Within DFT-r2SCAN, La2ScPt4Sn3 (P-4m2, #115) is found to have a real part of the dielectric constant at a wavelength of 633 nm of 0.57 and an ε2 at 633 nm of 13.

F_i in BaSnF6 (R-3, #148) (in the growth that favours it most) was studied in r2SCAN with HSE06 band edges, where its formation energy ΔEf with the Fermi level at the center of the bandgap equals 1.35 eV.

La6Ni2Au (Immm) was studied in DFT-r2SCAN, where its Fermi-level DOS projected onto La 5d orbitals (per eV per La atom) equals 0.87, its Fermi-level DOS projected onto La 4f orbitals (per eV per La atom) equals 0.091, its Fermi-level DOS projected onto Ni 3d orbitals (per eV per Ni atom) equals 0.25 and its Fermi-level DOS projected onto Au 5d orbitals (per eV per Au atom) equals 0.069.

Rh4PtIn5 (P4/mmm) was studied in DFT-r2SCAN (remark: metallic, and in good metals electrons carry most of the heat), where its B/G ratio equals 3.62, its P-wave velocity VP equals 4.44 km/s, its shear-wave speed cs equals 2.00 km/s, its mean sound velocity vm equals 2.25 km/s, its Debye temperature (ΘD) equals 262 K and its amorphous limit of the lattice thermal conductivity equals 0.72 W/(m K).

Within DFT-r2SCAN, Fe13Ga3 (Amm2, #38) is found to have a B0 of 152 GPa.

Mn4CoGaN2 (P-6m2, #187) was studied in DFT-r2SCAN, where its ⟨q_Bader⟩(Mn) equals 0.95 e, its ⟨q_Bader⟩(Co) equals -0.38 e, its ⟨q_Bader⟩(Ga) equals -0.37 e and its ⟨q_Bader⟩(N) equals -1.52 e.

Within DFT-PBEsol, InAl5P3Sb3 (P3m1, #156) is found to have an isotropic shear modulus μ (Hill approximation) of 30.31 GPa, an E_VRH of 78.04 GPa, a second-order elastic constant C11 of 102.5 GPa, a second-order elastic constant C12 of 39.74 GPa, a second-order elastic constant C13 of 35.38 GPa and a second-order elastic constant C33 of 125.6 GPa.

CoNi5 (P4/mmm, #123) was studied in DFT-r2SCAN, where its Co magnetic moment equals 2.00 μB.

Within revTPSS, ScCo3B2 (P6/mmm, #191) is found to have a volume of 10.0 Å3/atom. As measured, ScCo3B2 (P6/mmm) has a volume of 10.23 Å³/atom (diffraction).

Within PET-OMAD-S (machine-learned potential), Cu2InGaSe2Te2 (C2, #5) (-3% biaxial strain in the (001) plane) is found to have a lowest Γ-point phonon frequency excluding acoustic modes (imaginary reported as negative) of 44.51 1/cm.

Within r2SCAN+rVV10, RbLuO2 (P63/mmc) is found to have a volume of 16.1 Å3/atom. Experimentally, RbLuO2 (R-3m) has a volume of 15.98 Å³/atom (diffraction).

Th(SO4)(TeO3) (P21/c, #14) was studied in r2SCAN+rVV10, where its S-site Vzz equals 2.86 ×10²¹ V/m², its sulfur electric field gradient (EFG) asymmetry parameter equals 0.76, its absolute value of eQV_zz/h at the sulfur nucleus equals 4.80 MHz and its frequency of the uppermost S NQR line equals 2.62 MHz.

Within DFT-r2SCAN, VCoAl5 (P4/mmm, #123) is found to have a Fermi-level DOS projected onto V 3d orbitals (per eV per V atom) of 0.77, a Fermi-level DOS projected onto Co 3d orbitals (per eV per Co atom) of 0.41 and a Fermi-level DOS projected onto Al 3p orbitals (per eV per Al atom) of 0.12.

Tl3Np3TiS8 (R-3m, #166) was studied in r2SCAN+rVV10, where its D(EF) with spin-orbit interaction equals 0.23 per eV per atom.

Within DFT-r2SCAN, ScHf4TaGe4 (P4/m, #83) is found to have a Sc magnetic moment of 0.15 μB and a Hf magnetic moment of 0.05 μB.

Within r2SCAN+U, Li2CoP4O12 (C2/c, #15) is found to have an electron occupation of the 3d subshell per cobalt atom of 7.2, a DOS-weighted average of E − E_VBM over occupied Co 3d states of -2.08 eV, an electron occupation of the 3p subshell per phosphorus atom of 1.1, a DOS-weighted average of E − E_VBM over occupied P 3p states of -6.37 eV, an electron occupation of the 2p subshell per oxygen atom of 5.0 and a DOS-weighted average of E − E_VBM over occupied O 2p states of -3.81 eV.

Ca2PbZrO6 (R3, #146) was studied in DFT-r2SCAN, where its energy above hull (E_hull) equals 25 meV/atom, its crystal binding energy relative to isolated atoms equals 5.73 eV atom⁻¹, its ρ equals 5.77 g/cm3 and its spin-orbit-corrected formation energy per atom equals -2.729 eV atom⁻¹.

The (10-1) surface of BaSrTiSe4 (P21/m) (ending in Sr over Se) was studied in r2SCAN+rVV10, where its isotropic surface stress f (tensile positive) equals 0.2 N/m.

FeSn(BO3)2 (P-1, #2) was studied in r2SCAN+U, where its energy above hull (E_hull) equals 0.0 meV/atom, its ρ equals 4.92 g/cm3 and its spin-orbit-corrected formation energy per atom equals -2.258 eV atom⁻¹.

Within r2SCAN+rVV10, R3m MoS2(0001) on P-4m2 AlInP2(112) [zincblende (110)] is found to have a work of separation per unit area of 0.263 J/m2, a shortest film–substrate distance of 3.29 Å and an interface dipole (ID) of 0.0681 eV.

Li2TlGaSe4 (I-4, #82) was studied in r2SCAN+SOC, where its r2SCAN+SOC band gap equals 1.60 eV.

Within r2SCAN+rVV10, ZrSe2Br2 (C2/m, #12) is found to have a ΔHf of -1.30 eV atom⁻¹.

C20H30Br2Th (Fmm2, #42) was studied in r2SCAN+rVV10, where its energy above hull (E_hull) equals 60 meV/atom, its crystal binding energy relative to isolated atoms equals 4.64 eV atom⁻¹, its ρ equals 2.10 g/cm3 and its spin-orbit-corrected formation energy per atom equals -0.234 eV atom⁻¹.

Within PBEsol on HSE06 bands+SOC, CaAg2S2 (P-3m1, #164) is found to have an isotropic average of the electron mobility at T = 300 K of 205.9 cm2/V·s, an in-plane (basal) electron mobility at 300 K of 193.1 cm2/V·s, an electron mobility (∥ c, 300 K) of 231.4 cm2/V·s, an isotropically averaged hole mobility (T = 300 K) of 17.23 cm2/V·s, a hole mobility in the ab plane at 300 K of 13.53 cm2/V·s and a μh along c at 300 K of 24.65 cm2/V·s.

Within DFT-r2SCAN, K2UTeO7 (P21/c, #14) is found to have a shear modulus μ of 21.6 GPa, a modulus of elasticity of 56.9 GPa, a Poisson coefficient of 0.32, a ρ of 5.33 g/cm3, an inverse volume compressibility of 38.3 GPa and a universal anisotropic index of 6.7.

Within DFT-r2SCAN, FePd6Zn5 (C2/m, #12) is found to have an electronic DOS at the Fermi energy of 0.27 per eV per atom.

PtSiO3 (C2/m) was studied in DFT-HSE06 (remark: doubtful: it includes the strain energy of another functional's geometry), where its ΔHf equals -1.68 eV atom⁻¹.

Within DFT-r2SCAN, the 119Sn Mössbauer parameters of LaNi2Sn (Pmma, #51) is found to have a δ(Sn) relative to CaSnO3 or SnO2 of 1.90 mm/s, a ΔEQ(Sn) of -0.23 mm/s, a Sn-site Vzz of 2.77 ×10²¹ V/m² and a tin electric field gradient (EFG) asymmetry parameter of 0.22.

Ta2Nb3HfC6 (P3m1, #156) was studied in DFT-r2SCAN, where its ΔHf equals -0.79 eV atom⁻¹.

Within DFT-PBEsol, VAgSi2 (P4/mmm, #123) is found to have a lowest Γ-point phonon frequency excluding acoustic modes (imaginary reported as negative) of -75.14 1/cm.

Within rev-vdW-DF2, cinnabar (HgS) (P3221) is found to have a volume of 24.6 Å3/atom. Experiment gives it a volume of 23.55 Å³/atom (diffraction).

Within r2SCAN+rVV10, YScH2Cl4 (P-6m2, #187) is found to have an ab-plane effective electron mass of 2.6 m₀.